In experiments on MgO (Fm-3m), the band gap is 7.8 eV (rock-salt, approximate) and the band gap is 7.8 eV.
Q: What does HSE06 give for MgO (magnesium oxide)?
A: The theoretical smallest direct gap is 6.54 eV and the bandgap calculated with spin–orbit coupling (SOC) is 6.53 eV.

Q: What does r2SCAN give for AgF₆Li₂Pd in P1?
A: The theoretical smallest direct gap is 1.03 eV.

Task: estimate the r2SCAN result for F₈Hg₂InK in P-1.
Answer: theoretical smallest direct gap 2.83 eV and bandgap calculated with spin–orbit coupling (SOC) 2.50 eV

Task: estimate the HSE06 result for Rb4Mg3Cl10 in I4/mmm.
Answer: theoretical smallest direct gap 6.38 eV and bandgap calculated with spin–orbit coupling (SOC) 6.00 eV

Task: estimate the r2SCAN result for Ca₂MoO₆Sn in P2₁/c.
Answer: theoretical smallest direct gap 0.40 eV and bandgap calculated with spin–orbit coupling (SOC) 0.39 eV

Q: What does HSE06 give for Cr₂GaO₆V in R3?
A: The theoretical smallest direct gap is 3.11 eV.

Q: What does r²SCAN+U give for B₂MnO₈Si₂ in P2₁/c?
A: The theoretical smallest direct gap is 5.02 eV.

Q: What does HSE06 give for BaCe₂K₃O₆ in C2/m?
A: The theoretical smallest direct gap is 0.61 eV.

Task: estimate the HSE06 result for ordered CuIn₀.₅Al₀.₅O₂ in P-3m1.
Answer: theoretical smallest direct gap 3.38 eV

Task: estimate the HSE06 result for PbS₃ in P2₁/m.
Answer: theoretical smallest direct gap 0.53 eV and bandgap calculated with spin–orbit coupling (SOC) 0.43 eV

Q: What does r²SCAN+rVV10 give for C₁₀H₁₆N₄O₇Zn in P-1?
A: The theoretical smallest direct gap is 3.66 eV.

Q: What does HSE06 give for MnO₈Pd₃ in R-3m?
A: The theoretical smallest direct gap is 3.11 eV.

Task: estimate the HSE06 result for Ba₂IrNbO₆ in Fm-3m.
Answer: theoretical smallest direct gap 3.00 eV, bandgap calculated with spin–orbit coupling (SOC) 2.80 eV, mass per unit volume 8.25 g/cm3 and ΔE vs. competing phases -4 meV atom⁻¹

Task: estimate the HSE06 result for Ba₂O₆TaV in I4/mmm.
Answer: theoretical smallest direct gap 2.06 eV and bandgap calculated with spin–orbit coupling (SOC) 2.03 eV

When ZnAs2 (P21/c) is measured, the band gap is 0.9 eV (298 K).
Q: What does B3LYP give for ZnAs2 in P21/c?
A: The theoretical smallest direct gap is 1.16 eV.

Q: What does HSE06 give for C₃H₁₆As₂N₂O₈ in C2/c?
A: The theoretical smallest direct gap is 6.53 eV and the bandgap calculated with spin–orbit coupling (SOC) is 6.49 eV.

Task: estimate the HSE06 result for AlAsO₄ (aluminum arsenate) in I4₁md.
Answer: theoretical smallest direct gap 2.90 eV

Task: estimate the HSE06 result for Tl2Ti4O9 in C2/m.
Answer: theoretical smallest direct gap 4.12 eV and bandgap calculated with spin–orbit coupling (SOC) 3.87 eV

Task: estimate the HSE06 result for (NH₄)₂C₈O₄F₄ in C2/m.
Answer: theoretical smallest direct gap 4.47 eV and bandgap calculated with spin–orbit coupling (SOC) 4.28 eV

In the lab, V2O5 (Pmmn) shows a smallest direct gap of 2.3 eV (powder, diffuse reflectance).
Q: What does GW (G₀W₀@r²SCAN) give for V₂O₅ (vanadium pentoxide) in Fdd2?
A: The theoretical smallest direct gap is 5.10 eV, the quasiparticle weight at the valence band maximum is 0.71 and the spectral weight of the quasiparticle peak at the CBM is 0.72.

Task: estimate the HSE06 result for GeO₈Zr₃ in I-42m.
Answer: theoretical smallest direct gap 5.92 eV and bandgap calculated with spin–orbit coupling (SOC) 5.72 eV

Task: estimate the r²SCAN+U result for CuNi2TeO6 in P1.
Answer: theoretical smallest direct gap 0.79 eV and bandgap calculated with spin–orbit coupling (SOC) 0.76 eV

Task: estimate the HSE06 result for ClF₃Sb in Pm.
Answer: theoretical smallest direct gap 4.28 eV, bandgap calculated with spin–orbit coupling (SOC) 4.01 eV and theoretical minimum direct band gap with spin-orbit coupling 4.25 eV

Q: What does HSE06 give for diindium pentatelluride(II)?
A: The theoretical smallest direct gap is 1.58 eV.